DFT results

Q: What does r2SCAN give for Rb2KInF6 (space group I4/m)?
A: The electron band mass is 0.58 m_e.

Task: estimate the HSE06 + spin-orbit coupling result for electrons in ordered Ba0.75Ca0.25Se (space group Cmmm).
Answer: S at carrier concentration 1e+18 cm⁻³ and T = 600 K -577 uV/K, S at carrier concentration 1e+19 cm⁻³ and T = 600 K -381 uV/K, S at carrier concentration 1e+20 cm⁻³ and T = 600 K -196 uV/K and S at carrier concentration 1e+21 cm⁻³ and T = 600 K -62 uV/K

Task: estimate the r²SCAN+rVV10 with HSE06 band edges result for Sc vacancy in SrAuScTe3 (space group P21/m).
Answer: (-/0) acceptor level above the valence band 0.01 eV, (-/0) acceptor level below the conduction band 0.68 eV, (2-/-) double acceptor level above the valence band 0.04 eV, (2-/-) double acceptor level below the conduction band 0.65 eV, (3-/2-) triple acceptor level above the valence band 0.10 eV and (3-/2-) triple acceptor level below the conduction band 0.59 eV

Task: estimate the r²SCAN+rVV10 with HSE06 band edges result for P-3m1 ZrSe2(0001) on Fm-3m Mg2Si(111).
Answer: band offset VBM(ZrSe2) − VBM(Mg2Si) -0.707 eV and band offset CBM(ZrSe2) − CBM(Mg2Si) -0.399 eV

Q: What does r2SCAN give for La3BeAlS7 (space group P6_3) (at 300 K)?
A: The frequency at which the normalised accumulated lattice thermal conductivity reaches 50% is 37 1/cm and the frequency at which the normalised accumulated lattice thermal conductivity reaches 90% is 156 1/cm.

Q: What does r²SCAN shifted to the HSE06 gap give for Na3Y2(BO3)3 (space group Amm2)?
A: The refractive index along the a axis at 589 nm is 1.72, the real part of the refractive index for E ∥ b at 589 nm is 1.73 and the index of refraction for c-polarized light (589 nm) is 1.71.

Task: estimate the r2SCAN result for Ta4ZnGe (space group P4/mcc).
Answer: bare plasma frequency ωpl 3.49 eV, vF,rms 3.83 ×10⁵ m/s, ρ·λ 16.2 ×10⁻¹⁶ Ω m², lowest plasma frequency ωp 2.70 eV, maximum Drude plasma frequency 4.68 eV and ρ0λ along the best axis 9.48 ×10⁻¹⁶ Ω m²

Task: estimate the r2SCAN result for TiV2Rh9 (space group P4/mmm).
Answer: Ti 3d PDOS at EF (states/eV/Ti atom) 0.32, V 3d PDOS at EF (states/eV/V atom) 0.52 and Rh 4d PDOS at EF (states/eV/Rh atom) 0.50

Q: What does r2SCAN give for CrZn12 (space group I4/mmm)?
A: The free-carrier plasma energy without interband screening is 5.56 eV, the lowest principal unscreened plasma frequency is 5.02 eV, the energy of the lowest-lying plasmon is 12.29 eV, the negative of the ratio of the real to the imaginary part of the permittivity at 633 nm is 0.23, the fraction of incident sunlight absorbed by an opaque specimen is 28 % and the VLT (10 nm film) is 10 %.

Task: estimate the r2SCAN result for ScCoRhSn (space group F-43m).
Answer: ε2^inter(3 eV) 12 and ε2^inter(5 eV) 12

Task: estimate the r2SCAN result for Sc5RhAu4 (space group P4/mmm).
Answer: mean Bader atomic volume of scandium 10.8 Å3, mean Bader atomic volume of rhodium 24.9 Å3 and mean Bader atomic volume of gold 27.3 Å3

Q: What does MACE-MPA-0 (machine-learned potential) give for SnCdZn2O4 (space group P3m1)?
A: The elastic modulus C11 is 115.1 GPa, the elastic modulus C12 is 73.30 GPa, the elastic modulus C13 is 69.73 GPa, the elastic modulus C33 is 167.7 GPa and the elastic modulus C44 is -72.79 GPa.

Task: estimate the r²SCAN+rVV10 result for KSnBr3 (space group Cmcm).
Answer: centre of gravity of the occupied Br 4p states with respect to the top of the valence band -2.56 eV

Q: What does HSE06 + spin-orbit coupling give for holes in SrMgSn (space group Pnma)?
A: The S at carrier concentration 1e+18 cm⁻³ and T = 300 K is -16 uV/K, the S at carrier concentration 1e+19 cm⁻³ and T = 300 K is 26 uV/K, the S at carrier concentration 1e+20 cm⁻³ and T = 300 K is 54 uV/K and the S at carrier concentration 1e+21 cm⁻³ and T = 300 K is 22 uV/K.

Q: What does rev-vdW-DF2 give for BaIrIn4 (space group Pmma)?
A: The formation energy per atom is -0.37 eV/atom.

Task: estimate the r²SCAN+rVV10 result for C6H18Cl2MnN18O4 (space group P3).
Answer: computed VBM–CBM gap 3.11 eV

Q: What does r2SCAN give for monoclinic AgSbS2 (space group C2/c)?
A: The energy above the hull (EAH) is 0.0 meV per atom, the E_coh is 3.09 eV/atom, the density ρ is 5.02 g/cc and the formation enthalpy with spin-orbit coupling is -0.257 eV/atom.
Experimentally, it has a density of 5.2 g/cm³ (miargyrite). Experimentally, AgSbS2 (phase not stated) has a formation enthalpy of -103 kJ/mol (298 K, EMF).

Q: What does r2SCAN give for Zr5Sn3C (space group P6_3/mcm)?
A: The reflectance (λ = 450 nm) is 46 %, the reflectance (λ = 550 nm) is 50 %, the reflectance (λ = 633 nm) is 47 % and the reflectance (λ = 650 nm) is 47 %.

Task: estimate the rev-vdW-DF2 result for ZrTaS4 (space group P2/m).
Answer: energy barrier for interlayer sliding 3.14 meV/Å² and interlayer slip barrier (harder-to-shear interface if there are two) 3.14 meV/Å²

Task: estimate the r²SCAN + spin-orbit coupling result for ordered CdTe0.5Se0.5 (space group I-42d) (remark: The undoped crystal's own electrons and holes change the coefficient by 10 μV/K or more up to 10¹⁸ per cm³ at 900 K, and the second set's often at heavier doping and lower temperature too. Those values hang on the gap, and on giving electrons and holes the same relaxation time. r2SCAN usually makes a gap too narrow. HSE06 gives these bands a gap of 1.27 eV).
Answer: undoped Seebeck coefficient α at 600 K (scattering rate ∝ DOS) -752 uV/K and undoped Seebeck coefficient α at 900 K (scattering rate ∝ DOS) -495 uV/K

Q: What does r2SCAN give for KAgTeF6 (space group P3)?
A: The computed VBM–CBM gap is 3.96 eV.

Q: What does r²SCAN+rVV10 give for TlYMgCl6 (space group P-31c)?
A: The Vzz(Tl) is -2.30 ×10²¹ V/m², the ηQ(Tl) is 0.00, the Vzz(Y) is 1.15 ×10²¹ V/m², the ηQ(Y) is 0.00, the Vzz(Mg) is -0.117 ×10²¹ V/m² and the ηQ(Mg) is 0.00.

Q: What does r2SCAN give for YPO4 (space group P2_1/c)?
A: The density ρ is 4.49 g/cc, the energy relative to the most stable decomposition products is 37 meV per atom and the E_coh is 6.39 eV/atom.
In the lab, YPO4 (xenotime, I41/amd) shows a density of 4.25 g/cm³.

Task: estimate the r2SCAN result for HfAl2Ge (space group I4/mmm).
Answer: σ_abs/V for a small spherical nanoparticle in water at λ = 400–700 nm 7.8 μm²/μm³ and σ_abs/V for a small spherical nanoparticle in water at λ = 700–1350 nm 3.7 μm²/μm³

Q: What does r²SCAN+rVV10 give for NbSnPtTe6 (space group R3) (+2% biaxial strain in the (0001) plane)?
A: The length of lattice vector a is 7.342 Å, the cell length c is 17.16 Å, the density ρ is 7.288 g/cc, the nearest-neighbor distance averaged over all atoms is 2.756 Å, the distance from niobium to the closest atom in its first coordination shell is 2.769 Å and the d_max from Nb to its first coordination shell is 2.822 Å.

Task: estimate the HSE06 result for the (011) face of Fe(TeO3)F (space group P2_1/c) (F termination above F and TeO, from the bulk band edges).
Answer: surface electron affinity 5.14 eV

Task: estimate the r2SCAN result for SrRhAgP (space group P4/nmm).
Answer: NN Rh–P separation 2.36 Å, shortest Ag–Ag distance 2.76 Å and NN Sr–P separation 3.14 Å

Q: What does r2SCAN give for Pt2Ge3 (space group P2_1/m)?
A: The Fermi-level DOS including spin-orbit effects is 0.34 per eV per atom.

Task: estimate the r2SCAN result for Ce3Ni2B2N3 (space group I4/mmm).
Answer: volume 12.9 Å³/atom
When Ce3Ni2B2N3 (I4/mmm) is measured, the volume is 13.01 Å³/atom (diffraction).

Q: What does r²SCAN and r²SCAN+rVV10 give for ZnIn2TeS3 (space group P1) (remark: signs depend on the cell's orientation)?
A: The electro-optic coefficient r63 is -4.39 pm/V, the electro-optic coefficient r52 is -3.85 pm/V, the electro-optic coefficient r41 is -3.73 pm/V, the electro-optic coefficient r22 is -1.81 pm/V, the electro-optic coefficient r11 is -1.46 pm/V and the electro-optic coefficient r43 is -1.35 pm/V.

Q: What does r²SCAN+rVV10 give for Ca9Bi3N2 (space group P-3m1)?
A: The dip position in the reflection spectrum is 610 nm and the minimum reflectance of the dip is 17 %.

Task: estimate the r2SCAN result for CuU3O10 (space group P-1).
Answer: formation energy per atom -2.89 eV/atom